Formula, Space group, System, Theory, Result, measured
Zr8Sc2O19, #115, -, r2SCAN, energy separation between the two highest valence bands 0.46 eV, -
Ba4NaB3N6, #229, at 300 K, r2SCAN, frequency at 50% cumulative lattice thermal conductivity for 100 nm grains 53 cm⁻¹; frequency at 90% cumulative lattice thermal conductivity for 100 nm grains 122 cm⁻¹, -
CH8GaN, #15, -, r2SCAN+rVV10, mean atomic volume 9.4 Å³ per atom, "volume 10.07 Å³/atom (150 K, diffraction)"
cubic inverse perovskite Ca3GeO, -, -, r2SCAN, scattering efficiency of the strongest Raman line 0 ×10⁻⁹ per cm per sr; total Raman scattering efficiency S 0 ×10⁻⁹ per cm per sr, -